Calculated properties

At the r2SCAN+rVV10 level, Rb2Mg2SeS2 [C2/m] shows a magnitude of C$_Q$(S) of 3.26 MHz and a highest S NQR frequency of 1.80 MHz.
According to r2SCAN+rVV10, L-Mg$_2$NF (001) with a trigonal BaZnO$_2$ (01-12) overlayer has a work of interfacial separation of 1.26 J m⁻², a shortest nearest-neighbour distance across the interface of 1.92 Å and an interfacial dipole of -0.08 eV.
According to r2SCAN meta-GGA, ErAsSe [Pnma, orthorhombic] has a C11 of 148 GPa, a C12 of 42.1 GPa, a C13 of 42.9 GPa, a C22 of 166 GPa, a C23 of 56.1 GPa and a C33 of 155 GPa.
According to r2SCAN meta-GGA, LaPt2Al3 [C2/m] has an unscreened Drude plasma energy of 3.70 eV, a minimum principal-axis bare plasma energy ħω_p,min of 2.81 eV, an energy of the lowest plasmon mode of 14.82 eV, a −Re(ε)/Im(ε) at a wavelength of 633 nm of 0.55, a solar absorptance α$_s$ (opaque) of 38 % and a luminous transmittance of a 10 nm thick film of 37 %.
At the HSE06 + spin-orbit coupling level, holes in zinc-blende GeSi [F-43m] shows a S at carrier concentration 1e+18 cm⁻³ and T = 300 K of 426 μV K⁻¹, a S at carrier concentration 1e+19 cm⁻³ and T = 300 K of 239 μV K⁻¹, a S at carrier concentration 1e+20 cm⁻³ and T = 300 K of 103 μV K⁻¹ and a S at carrier concentration 1e+21 cm⁻³ and T = 300 K of 32 μV K⁻¹.
According to r2SCAN meta-GGA, HgCu$_2$GeS$_4$ [Ama2, orthorhombic] has a formation energy from the elements of -0.28 eV atom⁻¹.
According to r2SCAN+rVV10, ordered K$_{1.5}$Na$_{0.5}$InBr$_3$ [C2/m, monoclinic] has an average Bader volume per K atom of 21.8 Å^3, an average Bader volume per Na atom of 10.5 Å^3, an average Bader volume per In atom of 31.6 Å^3 and an average Bader volume per Br atom of 44.2 Å^3.
According to PET-OMAD-S+D3(BJ) (machine-learned potential), Sb4TeSe3I4 [P3m1] has a softest optical mode frequency at q = 0 (negative if unstable) of 52.54 1/cm.
According to HSE06 hybrid DFT, the Mo 3d5/2 core level of Mo2C [Pbcn] has a XPS binding energy referenced to E$_F$ of 227.13 eV.
According to BEEF-vdW, pyrochlore Ti$_2$Y$_2$O$_7$ has an atomic volume of 12.0 Å³/atom. Experiment gives it a volume of 11.70 Å³/atom (293 K, diffraction).
At the r2SCAN meta-GGA level, Zn$_7$Cu$_2$Ni$_2$ [Imm2, orthorhombic] shows an absorption cross section per unit volume of a small sphere in water from 400 to 700 nm of 17 μm²/μm³ and an absorption cross section per unit volume of a small sphere in water from 700 to 1350 nm of 3.5 μm²/μm³.
At the r2SCAN+rVV10 level, Bi$_3$La$_8$Te$_4$Se [R-3m, rhombohedral] shows a formation energy from the elements of -1.70 eV atom⁻¹.
At the r2SCAN+rVV10 with HSE06 band edges level, the orthorhombic Si$_2$CN$_4$ (100)/X$_1$-La$_2$SiO$_5$ (010) heterointerface shows a hole barrier from the film into the substrate of 0.76 eV and an electron barrier from the substrate into the film of 0.29 eV.
At the r2SCAN+rVV10 level, Bi$_5$AgSe$_8$ [F-43m, cubic] shows a nearest-neighbour bond length d(Ag–Se) of 2.69 Å and a nearest-neighbour bond length d(Bi–Se) of 2.77 Å.
According to r2SCAN+U, LiTiO2 [Fddd] has a magnetization M of 0.00 μB/atom.
At the r2SCAN meta-GGA level, Cs2Pa3NpO12 [R-3m] shows a nearest-neighbour bond length d(Np–O) of 2.01 Å, a nearest-neighbour bond length d(Pa–O) of 2.14 Å and a nearest-neighbour bond length d(Cs–O) of 3.40 Å.